rSCAN gives YAlN2 in No. 156 ((0001) in-plane biaxial strain of +1%) an effective mass of electrons of 0.26 m₀.
r2SCAN+rVV10 predicts that LiCaAs in No. 62 has a formation energy from the elements of -1.24 eV per atom.
r2SCAN predicts that BaSrTi2O6 in No. 225 (remark: doubtful: the cell and its end members may not have kept one structure) has an excess enthalpy over a mechanical mixture of I4/mcm SrTiO3 and I4/mcm BaTiO3 of 7.845 meV per atom.
HSE06 gives stannite Cu2ZnSiTe4 in No. 121 a calculated direct band gap of 1.16 eV, a crystal density of 5.64 g cm⁻³ and a decomposition energy ΔEd (compound minus competing phases) of -7 meV per atom. As measured, it has a band gap of 1.47 eV (stannite, 300 K, direct) and a density of 5.77 g/cm³ (stannite, 300 K, X-ray).
r2SCAN predicts that SrTaSbO6 in No. 188 has a formation energy from the elements of -2.63 eV per atom.
r2SCAN+rVV10 predicts that RaThBr6 in No. 7 has a crystal density of 4.92 g cm⁻³ and an energy of cohesion of 4.23 eV per atom.
PBEsol predicts that wurtzite BAs in No. 186 has a calculated Eg^dir of 2.138 eV. When BAs (zinc blende, F-43m) is measured, the smallest direct gap is 4.12 eV (300 K, spectroscopic ellipsometry).
r2SCAN gives AcCuNb2O7 in No. 119 a V/N of 13.5 A^3/atom.
LDA predicts that H2CdO2 in P-3m1 (-0.8% biaxial strain in the (0001) plane) has an effective mass of electrons of 0.31 m₀.
BEEF-vdW gives TiCoGa4Al in No. 123 a crystal density of 6.28 g cm⁻³ and an electronic DOS g(EF) of 0.45 per eV per atom.
r2SCAN+U gives Sr2FeSnO6 in No. 87 a crystal density of 5.96 g cm⁻³, a decomposition energy ΔEd (compound minus competing phases) of 52 meV per atom and an electronic DOS g(EF) of 0.03 per eV per atom.
HSE06 predicts that cubic PbTiO3 in No. 221 (at 12 gigapascals) has a calculated Eg^dir of 2.645 eV.